Ba2BiFeO6 [Fm-3m]; r2SCAN+U; S$_{vib}$ at 50 K 19 J/(mol K); S$_{vib}$ at 100 K 73 J/(mol K); S$_{vib}$ at 200 K 176 J/(mol K); S$_{vib}$ at 298 K 256 J/(mol K); S$_{vib}$ at 600 K 416 J/(mol K); S$_{vib}$ at 1000 K 540 J/(mol K)
V-Pt-Al compound V$_{12}$PtAl$_{3}$ [Pmmm, No. 47]; r2SCAN; E_above_hull 65 meV per atom; cohesive energy 4.80 eV atom⁻¹; density of states at the Fermi energy 1.09 per eV per atom; unenhanced Sommerfeld coefficient γ 41.1 mJ/(mol K²); mass per unit volume 6.72 g/cc; formation energy E$_{f}$ calculated with spin–orbit coupling (SOC) -0.276 eV atom⁻¹
TiAlSi (titanium aluminum silicide) [P$\bar{6}$2m, No. 189]; PBEsol+DMFT; electronic specific heat coefficient C$_{el}$/T 8.223 mJ/(mol K²)
Hf$_{2}$O (hafnium oxide) [P$\bar{3}$m1, No. 164]; PBEsol; 298.15 K entropy 90.57 J/(mol K)
InCrVF6 [P312]; r2SCAN+U; heat capacity at 50 K and constant volume 51.3 J/(mol K); heat capacity at 100 K and constant volume 97.2 J/(mol K); heat capacity at 200 K and constant volume 161.1 J/(mol K); heat capacity at 298 K and constant volume 189.9 J/(mol K); heat capacity at 600 K and constant volume 214.2 J/(mol K); heat capacity at 1000 K and constant volume 220.5 J/(mol K)
Y-Ni-Ga compound Y$_{2}$NiGa [P2$_{1}$/m, No. 11]; r2SCAN; E_above_hull 43 meV per atom; cohesive energy 4.46 eV atom⁻¹; density of states at the Fermi energy 0.68 per eV per atom; unenhanced Sommerfeld coefficient γ 6.36 mJ/(mol K²); mass per unit volume 5.82 g/cc
yttrium orthoaluminate (YAlO$_{3}$) [R$\bar{3}$c, No. 167]; r2SCAN; heat capacity at 50 K and constant volume 11.5 J/(mol K); heat capacity at 100 K and constant volume 32.0 J/(mol K); heat capacity at 200 K and constant volume 68.0 J/(mol K); heat capacity at 298 K and constant volume 90.0 J/(mol K); heat capacity at 600 K and constant volume 113.5 J/(mol K); heat capacity at 1000 K and constant volume 120.5 J/(mol K) [lab value: YAlO3 (Pnma): heat capacity = 91.3 J/(mol K) (298 K, quoted from Aggarwal et al.)]
BaSr2MgSi2O8 [P-3m1]; r2SCAN; heat capacity at 50 K and constant volume 50 J/(mol K); heat capacity at 100 K and constant volume 125 J/(mol K); heat capacity at 200 K and constant volume 210 J/(mol K); heat capacity at 298 K and constant volume 256 J/(mol K); heat capacity at 600 K and constant volume 316 J/(mol K); heat capacity at 1000 K and constant volume 336 J/(mol K)